defect chalcopyrite CdGa2S4 (I-4): calculated and measured properties

Entropy at 300 K
- calculated, PET-OMAD-S (machine-learned potential): 215.1 J/(K mol CdGa2S4)
- calculated, GGA-PBEsol: 213.4 J/(K mol CdGa2S4)
- lab: 226.1 J/(mol K) (standard entropy, 298 K, heat capacity integration)

Heat capacity at 300 K
- calculated, GGA-PBEsol: 157.8 J/(K mol CdGa2S4)
- calculated, PET-OMAD-S (machine-learned potential): 158.1 J/(K mol CdGa2S4)
- lab: 162 J/(mol K) (heat capacity, 300 K)

Electronic dielectric constant
- calculated, r2SCAN with independent particles and r2SCAN's gap: 5.72
- calculated, r2SCAN shifted to the HSE06 gap: 5.33
- calculated, GGA-PBE: 5.835
- calculated, GGA-PBEsol: 6.099
- calculated, r²SCAN: 5.36
- calculated, HSE: 5.13
- lab: 6.2 (along c, 300 K)

Band gap
- calculated, BLYP+D3(BJ): 2.42 eV
- calculated, HSE: 3.30 eV
- calculated, GGA-PBEsol: 2.16 eV
- calculated, an optimally tuned hybrid with spin-orbit coupling: 3.85 eV
- calculated, GLLB-SC, on the r2SCAN structure: 3.81 eV
- calculated, HSE06@PBE: 3.17 eV
- calculated, G0W0@PBE, on the r2SCAN structure: 3.43 eV
- calculated, PBE0: 3.95 eV
- calculated, LDA: 2.10 eV
- calculated, G0W0@HSE06, on the r2SCAN structure: 3.93 eV
- calculated, r²SCAN: 2.72 eV
- calculated, GGA-PBE: 2.10 eV
- calculated, GW (G0W0@r2SCAN): 3.78 eV
- calculated, vdW-DF-cx: 2.17 eV
- lab: 3.44 eV (single crystal, photoelectric measurements)
- lab: 3.58 eV (reflection spectra)
- lab: 3.4 eV (indirect, optical absorption)

Highest zone-center phonon (calculated without LO-TO splitting)
- calculated, GGA-PBE: 340.7 cm⁻¹
- calculated, GGA-PBEsol: 359.4 cm⁻¹
- calculated, PET-OMAD-S (machine-learned potential): 354.3 cm⁻¹
- calculated, MACE-MPA-0 (machine-learned potential): 331.3 cm⁻¹
- calculated, r2SCAN+rVV10: 370 cm⁻¹
- calculated, r²SCAN: 362.5 cm⁻¹
- lab: 367 cm⁻¹ (infrared reflectivity)
- lab: 363 cm⁻¹ (single crystal, room-temperature Raman)

Volume
- calculated, r2SCANh: 22.77 Å³/atom
- calculated, BLYP: 25.17 Å³/atom
- calculated, WC: 22.36 Å³/atom
- calculated, PET-MAD-S 1.6+D3(BJ) (machine-learned potential): 22.33 Å³/atom
- calculated, LDA: 21.31 Å³/atom
- calculated, PET-OMat-S (machine-learned potential): 23.61 Å³/atom
- calculated, r2SCAN-L: 22.91 Å³/atom
- calculated, GGA-PBEsol: 22.14 Å³/atom
- calculated, AFQMC on the volume (with the RPA's size correction): 22.3 Å³/atom
- calculated, GGA-PBE: 23.57 Å³/atom
- calculated, PBE0: 23.01 Å³/atom
- calculated, r²SCAN: 22.84 Å³/atom
- calculated, vdW-DF3-opt2: 22.44 Å³/atom
- calculated, r2SCAN+D3: 22.36 Å³/atom
- lab: 22.37 Å³/atom (diffraction)